Within r2SCAN, Y4NiAl [F-43m] is found to have an unscreened free-electron (Drude) plasma energy of 1.61 eV, an energy of the lowest plasmon mode of 12.58 eV, a solar absorptivity of the opaque material of 43 %, a visible transmittance T_vis at a film thickness of 10 nm of 22 % and a ⟨ε_2^inter⟩ (800–2500 nm) of 35. Within r2SCAN, PrPtSb [P6_3mc] is found to have an unscreened free-electron (Drude) plasma energy of 2.30 eV, a smallest eigenvalue of the unscreened plasma frequency tensor of 1.64 eV, an energy of the lowest plasmon mode of 13.62 eV, a solar absorptivity of the opaque material of 51 %, a visible transmittance T_vis at a film thickness of 10 nm of 30 % and a bandwidth of hyperbolic dispersion of 0.00 eV. La2In3Sn3 [Pmmm] was studied in r2SCAN, where its unscreened free-electron (Drude) plasma energy equals 5.59 eV, its smallest eigenvalue of the unscreened plasma frequency tensor equals 5.38 eV, its energy of the lowest plasmon mode equals 12.58 eV, its negative of the ratio of the real to the imaginary part of the permittivity at 633 nm equals 0.83, its solar absorptivity of the opaque material equals 26 % and its visible transmittance T_vis at a film thickness of 10 nm equals 23 %. LaNiCuAl2 [P4/nmm] was studied in r2SCAN, where its unscreened free-electron (Drude) plasma energy equals 4.34 eV, its smallest eigenvalue of the unscreened plasma frequency tensor equals 3.10 eV, its energy of the lowest plasmon mode equals 13.40 eV, its negative of the ratio of the real to the imaginary part of the permittivity at 633 nm equals 0.44, its solar absorptivity of the opaque material equals 36 % and its visible transmittance T_vis at a film thickness of 10 nm equals 34 %. Ni2CuAl [Cmmm] was studied in r2SCAN, where its unscreened free-electron (Drude) plasma energy equals 5.38 eV, its smallest eigenvalue of the unscreened plasma frequency tensor equals 4.20 eV, its energy of the lowest plasmon mode equals 16.42 eV, its negative of the ratio of the real to the imaginary part of the permittivity at 633 nm equals 0.42, its solar absorptivity of the opaque material equals 37 % and its visible transmittance T_vis at a film thickness of 10 nm equals 29 %. In experiments on PtSi (Pnma), the plasma energy is 3.69 eV (film, IR ellipsometry). Within r2SCAN, platinum silicide [P6_3/mmc] is found to have an unscreened free-electron (Drude) plasma energy of 7.57 eV, a smallest eigenvalue of the unscreened plasma frequency tensor of 6.51 eV, an energy of the lowest plasmon mode of 19.02 eV, a negative of the ratio of the real to the imaginary part of the permittivity at 633 nm of 0.29, a solar absorptivity of the opaque material of 33 % and a visible transmittance T_vis at a film thickness of 10 nm of 32 %. Within r2SCAN, NbIrAl2 [P4/mmm] is found to have an unscreened free-electron (Drude) plasma energy of 5.04 eV, a smallest eigenvalue of the unscreened plasma frequency tensor of 4.99 eV, an energy of the lowest plasmon mode of 20.62 eV, a solar absorptivity of the opaque material of 43 %, a visible transmittance T_vis at a film thickness of 10 nm of 24 % and a bandwidth of hyperbolic dispersion of 0.00 eV. Within r2SCAN, WIr2Pt4 [C2/m] is found to have an unscreened free-electron (Drude) plasma energy of 4.56 eV, a smallest eigenvalue of the unscreened plasma frequency tensor of 4.09 eV, a negative of the ratio of the real to the imaginary part of the permittivity at 633 nm of 0.20, a solar absorptivity of the opaque material of 29 %, a visible transmittance T_vis at a film thickness of 10 nm of 11 % and a bandwidth of hyperbolic dispersion of 0.00 eV.